First-principles data

r2SCAN+U run on ZnCoFe₄O₈ (R3m) finished: mean Bader charge (Zn) = 1.37 e, mean Bader charge (Co) = 1.37 e, mean Bader charge (Fe) = 1.89 e, mean Bader charge (O) = -1.29 e
r2SCAN + spin-orbit coupling run on NbO2 (P21/c), electrons (remark: The undoped crystal's own electrons and holes change the coefficient by 10 μV/K or more up to 10¹⁸ per cm³ at 300 K, up to 10²⁰ at 600 K and up to 10²⁰ at 900 K, and the second set's often at heavier doping and lower temperature too. Those values hang on the gap, and on giving electrons and holes the same relaxation time. r2SCAN usually makes a gap too narrow. HSE06 gives these bands a gap of 0.99 eV) finished: Seebeck coefficient at 600 K (doping 1e+18 per cm³) = -214 μV/K, Seebeck coefficient at 600 K (doping 1e+19 per cm³) = -249 μV/K, Seebeck coefficient at 600 K (doping 1e+20 per cm³) = -316 μV/K, Seebeck coefficient at 600 K (doping 1e+21 per cm³) = -150 μV/K
hybrid DFT (HSE06) run on calcium metasilicate (C2/c) finished: theoretical band gap = 6.59 eV
r2SCAN with HSE06 band edges run on ZnSnAsP (I2₁2₁2₁), Al incorporated on the Sn sublattice finished: transition level above valence band (0/-1) = 0.02 eV, transition level below conduction band (0/-1) = 1.12 eV
r2SCAN+rVV10 run on C₁₅H₈ClFO₂ (P-1) finished: field gradient Vzz (Cl) = 35.0 ×10²¹ V/m², field gradient's asymmetry (Cl) = 0.13, quadrupole coupling size (Cl) = 69.2 MHz, highest NQR line (Cl) = 34.7 MHz, field gradient Vzz (F) = 27.6 ×10²¹ V/m², field gradient's asymmetry (F) = 0.18
DFT (r2SCAN) run on Sc₇Co₂S₂ (Imm2) finished: unscreened plasma energy of free electrons = 1.43 eV, least unscreened plasma energy over polarisations = 0.93 eV, lowest plasmon = 10.79 eV, sunlight absorbed by an opaque piece = 49 %, daylight through a 10 nm film = 29 %, width of hyperbolic range = 0.00 eV
r2SCAN+rVV10 with HSE06 band edges run on BiSiSe₃ (R-3), O incorporated on the Se sublattice, in the growth that favours it most (remark: further charges may be stable) finished: formation energy with Fermi level at valence band top (charge 0) = 2.00 eV, formation energy with Fermi level at valence band top (charge -2) = 3.83 eV
DFT (r2SCAN) run on Fr₄Ag₃F₁₀ (I4/mmm) finished: spin polarisation of current = -42 %
DFT (r2SCAN) run on CoNi2Al3 (P4/mmm) finished: Curie temperature = 229 K, mean field temperature = 296 K, Curie Weiss temperature = 296 K, magnon bandwidth = 286 meV
r2SCAN+rVV10 run on YVO4 (P2/c), on the lattice of InVO4 finished: theoretical smallest direct gap = 2.576 eV [lab value: unstrained YVO4 (I41/amd): band gap 3.78 eV (optical absorption)]
r2SCAN+rVV10 with HSE06 band edges run on CaCd₂As₂(10-11) [P-3m1] on a Ba₂ZrO₄(001) [I4/mmm] substrate finished: valence offset (film less substrate) = 3.51 eV, conduction offset (film less substrate) = -0.20 eV
r2SCAN+rVV10 with HSE06 band edges run on orthorhombic SiP (Cmc21), P vacancy, site 4a at 0 0.11 0.35 finished: unpaired electrons (charge +1) = 0.00, unpaired electrons (charge 0) = 1, unpaired electrons (charge -1) = 0.00